Calculated properties

According to r²SCAN, Sc8NiAu2 (C2/m, monoclinic) has a V/N of 21.0 Å³ per atom.
At the r²SCAN level, BiHgF5 (C2/c, monoclinic) shows a V/N of 14.8 Å³ per atom.
At the r²SCAN level, a disordered solid solution of Ga0.75Cu0.25N (P6_3mc, hexagonal) shows a V/N of 11.3 Å³ per atom.
According to r²SCAN, Na4PaF10 (P4/m, tetragonal) has a V/N of 13.4 Å³ per atom.
According to r²SCAN, VFe6Sn (P4/mmm, tetragonal) has a V/N of 12.9 Å³ per atom.
According to r²SCAN, In7N2P4As (R3m, rhombohedral) (uniaxial [11-20] strain of -2.25%) has a V/N of 22.8 Å³ per atom.
At the PBE0 level, alpha-CaB4O7 shows a V/N of 10.0 Å³ per atom.
According to GGA-PBEsol, AgC2N3 (Pnma) (at 2 GPa) has a V/N of 13.2 Å³ per atom. In experiments on AgC2N3 (Pnma) at ambient pressure, the volume is 14.53 Å³/atom (diffraction).
According to r²SCAN, bcc Mo (uniaxial [001] strain of +3%) has a V/N of 15.9 Å³ per atom. Experiment gives unstrained Mo (Im-3m) a volume of 15.58 Å³/atom (diffraction).
At the r²SCAN level, KNa2FeH6 (P-1, triclinic) shows a V/N of 11.9 Å³ per atom.
According to r²SCAN, YRh4ZnIn2 (P4/mmm, tetragonal) has a V/N of 16.4 Å³ per atom.
According to r²SCAN+D4, Ra5Hg3Sb (Cmmm, orthorhombic) (spin polarization neglected) has a V/N of 42.4 Å³ per atom.
According to GGA-PBEsol, Sr7LaGe2V6O24 (R-3m, rhombohedral) has a V/N of 11.2 Å³ per atom.
At the rev-vdW-DF2 level, ErAsTe (Pnma, orthorhombic) shows a V/N of 24.4 Å³ per atom. Measurements on it find a volume of 24.27 Å³/atom (153 K, diffraction).
According to HSE06, Ca3Ag2Zn (Cmmm, orthorhombic) has a V/N of 26.0 Å³ per atom.
At the r²SCAN level, BaTcF6 (R-3) shows a V/N of 14.3 Å³ per atom.
According to r²SCAN, ScHfB4 (P6/mmm) has a V/N of 10.0 Å³ per atom.
At the r²SCAN+U+rVV10 level, K3Co2Br8 (R-3m, rhombohedral) shows a V/N of 32.0 Å³ per atom.
According to r²SCAN, Sr4Ag2Zn (R-3m, rhombohedral) has a V/N of 33.7 Å³ per atom.
At the GGA-PBEsol level, NiAs-type MgTe (P63/mmc) (+1.5% biaxial strain in the (0001) plane) shows a V/N of 26.3 Å³ per atom. Measurements on unstrained MgTe (P63mc) find a volume of 32.42 Å³/atom (diffraction).
According to r²SCAN, Y2CS (R3m) has a V/N of 19.2 Å³ per atom.
At the r²SCAN level, Co4ZnGa3 (P4/mmm, tetragonal) shows a V/N of 11.5 Å³ per atom.
At the r²SCAN+rVV10 level, AgSbS (Pnma, orthorhombic) shows a V/N of 26.6 Å³ per atom.
At the GGA-PBEsol level, Pd8Al (I4/mmm, tetragonal) (at a pressure of 3 GPa) shows a V/N of 14.2 Å³ per atom.
At the r²SCAN level, Sc2AsS (I4_1/amd, tetragonal) shows a V/N of 19.1 Å³ per atom.
According to r²SCAN, BaYCu2O5 (P4/mmm, tetragonal) has a V/N of 12.4 Å³ per atom.
At the PET-OMat-S (machine-learned potential) level, ZnIn2 (Fm-3m, cubic) shows a V/N of 24.7 Å³ per atom.
At the MACE-MPA-0 (machine-learned potential) level, LaAuInGa2 (Imm2, orthorhombic) shows a V/N of 22.7 Å³ per atom.
According to r²SCAN, CuFe5N4 (P1) has a V/N of 10.7 Å³ per atom.
According to r²SCAN, MnTh2N3 (Immm) has a V/N of 14.4 Å³ per atom.
According to r²SCAN+U, MgMn(CO3)2 (R-3) has a V/N of 9.8 Å³ per atom.
According to r²SCAN, Cd2HgSeTe2 (Imm2, orthorhombic) has a V/N of 33.2 Å³ per atom.